First-principles data

Rb2SnSe2O8 in R-3m, no. 166; PBEsol; mean electron mass: 0.60 electron masses
Pt8Zn in I4/mmm, no. 139; r2SCAN; volume: 15.1 Å³ per atom
manganese(II) selenate in Pnma, no. 62; r2SCAN+U; vibrational free energy (50 K): 70 meV/atom; vibrational free energy (100 K): 68 meV/atom; vibrational free energy (200 K): 57 meV/atom; vibrational free energy (298 K): 39 meV/atom; vibrational free energy (600 K): -53 meV/atom; vibrational free energy (1000 K): -228 meV/atom
barium metastannate in P21/c, no. 14; r2SCAN; electrons per atom (filled shells, Ba 5p): 5.9; band centre from the valence band top (filled shells, Ba 5p): -10.33 eV; electrons per atom (filled shells, Sn 5s): 0.7; band centre from the valence band top (filled shells, Sn 5s): -5.86 eV; electrons per atom (filled shells, Sn 5p): 0.9; band centre from the valence band top (filled shells, Sn 5p): -3.18 eV
AgInCr4Se8 in F-43m; HSE06; calculated band gap: 0.67 eV
LaScPd in P4/nmm, no. 129; r2SCAN; colour CIELAB (L*): 81; colour CIELAB (a*): -2; colour CIELAB (b*): 15; colour CIELAB (C*): 15
La8RuAg2 in C2/m, no. 12; r2SCAN; mean Bader basin volume (La): 30.5 Å³; mean Bader basin volume (Ru): 31.9 Å³; mean Bader basin volume (Ag): 35.5 Å³
Y2Si in Cmcm, no. 63; r2SCAN; absorption of a small sphere in water (400 to 700 nm): 17 μm²/μm³; absorption of a small sphere in water (700 to 1350 nm): 5.9 μm²/μm³
Mg2Nb2Ir3 in R-3m, no. 166; r2SCAN; states at the Fermi level: 0.32 per eV per atom
hafnium(IV) oxide, S_i migration, polar orthorhombic, q = +2; r2SCAN (remark: this method missed its lab check); migration barrier (along [0 0 1]): 1.12 eV
InAl5As3Sb3 in P3m1, no. 156, sulfur-on-antimony substitution (site 3 of 3), sublattice concentration 1/9; PBEsol; substitution energy: -0.59 eV
beta-gold monoselenide; HSE06+SOC; undoped conductivity over relaxation time (300 K): 0.16 ×10¹⁸ per Ω m s; undoped conductivity over relaxation time (600 K): 1.8 ×10¹⁸ per Ω m s; undoped conductivity over relaxation time (900 K): 5.3 ×10¹⁸ per Ω m s
Mg15AuC24 in Cm, no. 8; rMS-RPBEl; largest spin moment on one atom: 0.152 μB
BaTaSe3 in P63/mmc, no. 194; r2SCAN; spin polarisation of the current, negative for the minority spin: 0.00 %; lowest plasma frequency of any direction: 1.49 eV; highest plasma frequency of any direction: 3.36 eV; resistivity times mean free path: 49.3 10⁻¹⁶ Ω m²; resistivity times mean free path, along the best axis: 27.7 10⁻¹⁶ Ω m²; resistivity times mean free path, along the worst axis: 80.5 10⁻¹⁶ Ω m²
Na3SnSi3O9F in C2/m; r2SCAN; rms displacement at 298 K (F, a): 0.132 Å; rms displacement at 298 K (F, b): 0.121 Å; rms displacement at 298 K (F, c): 0.130 Å
Mg2NiWO6 in P21/c, no. 14; r2SCAN+U; nearest neighbours (W–O): 1.90 Å; nearest neighbours (Ni–O): 1.99 Å; nearest neighbours (Mg–O): 2.04 Å
M-terbium orthotantalate, chlorine-on-oxygen substitution, 8f site at (0.16, 0.29, 0.66); r2SCAN with HSE06 band edges (remark: further charges may be stable; 4f levels left out); transition level above valence band (+1/0): 4.25 eV; transition level below conduction band (+1/0): 1.46 eV
Y4SiAs2S in P2/m, no. 10; r2SCAN; reflectance (450 nm): 34 %; reflectance (550 nm): 35 %; reflectance (633 nm): 35 %; reflectance (650 nm): 35 %
C16H21NO2 in P21, no. 4; r2SCAN+rVV10 shifted to the HSE06 gap; refractive index at 589 nm (perpendicular to the ab plane): 1.62; refractive index at 589 nm (along b): 1.69; refractive index at 589 nm (along a): 1.77
Na2MnF5 in P21/c; r2SCAN+U; elastic constant (C46): -3.0 GPa
amorphous Y0.5Zr0.5O1.75; r2SCAN+rVV10 (remark: a learned potential made the glass); density: 5.35 g/cm³
Sc4PdInAl2 in R-3m, no. 166; r2SCAN; resistivity times mean free path along worst axis: 22.3 ×10⁻¹⁶ Ω m²
CuPdF4 in P21/c, no. 14; r2SCAN+rVV10; vibrational free energy (50 K): 51 meV/atom; vibrational free energy (100 K): 48 meV/atom; vibrational free energy (200 K): 34 meV/atom; vibrational free energy (298 K): 12 meV/atom; vibrational free energy (600 K): -96 meV/atom; vibrational free energy (1000 K): -295 meV/atom
ZnBeSi2N4 in I-4, no. 82; r2SCAN; electron mass (in the ab plane): 0.37 m_e; electron mass (along c): 0.70 m_e
BaPt in P63/mmc, no. 194; r2SCAN; bulk modulus: 55 GPa
osmium digermanide in C2/m, no. 12, n-type carriers; HSE06+SOC; Seebeck coefficient at 300 K (doping 1e+18 per cm³): -208 μV/K; Seebeck coefficient at 300 K (doping 1e+19 per cm³): -334 μV/K; Seebeck coefficient at 300 K (doping 1e+20 per cm³): -151 μV/K; Seebeck coefficient at 300 K (doping 1e+21 per cm³): -41 μV/K
BeZnS2 in P3m1, no. 156, -3% strain along the [1-100] axis, no transverse cell relaxation; r2SCAN; energy relative to the unstrained cell: 7.538 meV/atom; uniaxial stress, positive in tension: -4.606 GPa
iron disilicide in Fm-3m, no. 225; r2SCAN; colour CIELAB (L*): 79; colour CIELAB (a*): 4; colour CIELAB (b*): 35; colour CIELAB (C*): 35
LuSi2 in I41/amd; r2SCAN+D3(BJ); energy of formation: -0.49 eV per atom
kagome Fe3Sn2 in R-3m, no. 166; r2SCAN+SOC; magnetic anisotropy constant: -0.69 MJ/m³; magnetic anisotropy energy: -0.12 meV per magnetic atom; spin magnetisation: 1.04 T [lab value: net moment = 1.26 μB/atom (roughly, at 5 K, by magnetometry, on a single crystal)]
Ra3MnSn2O9 in P-3m1, no. 164; r2SCAN+U; mean Bader basin volume (Ra): 23.1 Å³; mean Bader basin volume (Mn): 7.2 Å³; mean Bader basin volume (Sn): 9.9 Å³; mean Bader basin volume (O): 12.5 Å³
InGa2AsSb2 in P3m1, no. 156, -1.2% (0001) biaxial strain; r2SCAN; strain normal to the (0001) plane: 0.607 %